formula; space group; system; functional; result; experimental value
rhombohedral Mo1 N1 Ti1; R3m; -; PET-OMat-S (machine-learned potential); lowest optical phonon frequency at Γ (imaginary shown as negative) 173.5 cm⁻¹; -
MgFe2B2; I4/mmm; -; r²SCAN; "maximum local magnetic moment 1.78 Bohr magnetons; saturation magnetisation μ_0M_s 0.00 T; Fermi-level spin polarization magnitude 0.0 %; energetic preference for ferromagnetism over the lowest-lying alternative ordering -45 meV per magnetic atom"; -
tetragonal Cd1 Co2 Sc3; P4/mmm; -; r²SCAN; "mass per unit volume 5.71 g/cc; E_hull (compound itself excluded from the hull) -3 meV per atom; cohesive energy (E_coh) 4.11 eV/atom; total DOS at the Fermi energy 0.45 per eV per atom"; -
cubic Fe7 Sn1; Im-3m; transition: Curie; LDA force theorem, mean field; Curie temperature T_C in the mean-field approximation (force theorem) 1675 K; -
ScRu2; P63/mmc; -; r²SCAN; formation enthalpy -0.40 eV/atom; -
rhombohedral Al2 Li3 Nb3 O12; R3; -; at 0 K, r2SCAN; "largest clamped electro-optic coefficient 23.18 pm/V; clamped Pockels figure of merit n³r maximised over direction 240.4 pm/V; maximum clamped n³r/ε (ε along the applied field) 6.76 pm/V"; -
orthorhombic As1 Br1 Zr1; Pmmn; -; r2SCAN+D4; calculated E_gap 0.34 eV; -
rocksalt ZrN; -; (001) biaxial strain, ε_∥ = -3%, ε_⊥ = 0; PBEsol; "D(E) averaged from about 0.2 eV below to about 0.2 eV above E_F 0.305 states/eV per atom; mean Fermi speed 10.70 10⁵ m/s; Drude plasma energy ħω_p averaged over directions 9.359 eV; Drude plasma frequency for light polarized in the basal plane 9.469 eV; Drude plasma energy ħω_p along the c axis 9.136 eV; ρ_0λ averaged over transport directions 6.284 10⁻¹⁶ Ω m²"; ZrN (Fm-3m): plasma energy 7.66 eV (film, 295 K, Drude-Lorentz fit to published optical spectra), plasma energy 8.08 eV (film, Drude-Lorentz fit to a published dielectric function)